{"formula": "CuGeO3", "sg": "R-3", "xc": "r²SCAN+U", "largest atomic moment [μB]": 0.70, "magnetisation [T]": 0.00, "lead of parallel spins over the best other order [meV per magnetic atom]": -32}
{"formula": "La8Fe4Ti4P3N12S", "sg": "P4mm", "xc": "r²SCAN", "largest atomic moment [μB]": 2.59, "magnetisation [T]": 0.00, "size of the spin polarisation at Fermi level [%]": 0.00, "lead of parallel spins over the best other order [meV per magnetic atom]": -226.8}
{"formula": "double perovskite Sr2TbRuO6", "experiment": "ordered moment = 4.98 μB (powder, for Tb, 10 K, neutron diffraction)", "xc": "r²SCAN", "remark": "4f moments left out", "largest atomic moment [μB]": 1.60, "magnetisation [T]": 0.00, "lead of parallel spins over the best other order [meV per magnetic atom]": -35}
{"formula": "Ir3O7", "sg": "C2/c, No. 15", "xc": "r²SCAN+rVV10", "largest atomic moment [μB]": 0.25, "magnetisation [T]": 0.00, "size of the spin polarisation at Fermi level [%]": 0.00, "lead of parallel spins over the best other order [meV per magnetic atom]": -6}
{"formula": "LiY4AlSi2", "sg": "Pmm2, No. 25", "xc": "r²SCAN", "largest atomic moment [μB]": 0.14, "magnetisation [T]": 0.04, "size of the spin polarisation at Fermi level [%]": 24, "lead of parallel spins over the best other order [meV per magnetic atom]": 40}
{"formula": "Co4Ni4PtAl", "sg": "Cmmm", "xc": "r²SCAN", "largest atomic moment [μB]": 2.05, "magnetisation [T]": 1.02, "size of the spin polarisation at Fermi level [%]": 59, "lead of parallel spins over the best other order [meV per magnetic atom]": 8.8}
{"formula": "Nb6FeAl", "sg": "Pm-3", "xc": "r²SCAN+rVV10", "largest atomic moment [μB]": 2.40, "magnetisation [T]": 0.00, "size of the spin polarisation at Fermi level [%]": 0.00, "lead of parallel spins over the best other order [meV per magnetic atom]": -74}
{"formula": "YMgGa", "sg": "P63/mmc", "xc": "r²SCAN", "remark": "the magnetic order is undecided", "largest atomic moment [μB]": 0.16, "magnetisation [T]": 0.05, "size of the spin polarisation at Fermi level [%]": 5}
{"formula": "CrP", "sg": "Pnma, No. 62", "xc": "r²SCAN", "largest atomic moment [μB]": 2.33, "magnetisation [T]": 0.00, "size of the spin polarisation at Fermi level [%]": 0.00, "lead of parallel spins over the best other order [meV per magnetic atom]": -73}
{"formula": "Fe2WAl", "sg": "Fm-3m", "xc": "r²SCAN", "largest atomic moment [μB]": 1.86, "magnetisation [T]": 0.00, "size of the spin polarisation at Fermi level [%]": 0.00, "lead of parallel spins over the best other order [meV per magnetic atom]": -180}
{"formula": "Mn2Au2O5", "sg": "P2/c, No. 13", "xc": "r²SCAN+U", "remark": "the magnetic order is undecided", "largest atomic moment [μB]": 2.88, "magnetisation [T]": 0.00, "size of the spin polarisation at Fermi level [%]": 0.00, "lead of parallel spins over the best other order [meV per magnetic atom]": -2}
{"formula": "Y3VO6", "sg": "Cmc21", "xc": "r²SCAN+U", "remark": "the magnetic order is undecided", "largest atomic moment [μB]": 1.45, "magnetisation [T]": 0.17, "lead of parallel spins over the best other order [meV per magnetic atom]": 0.0}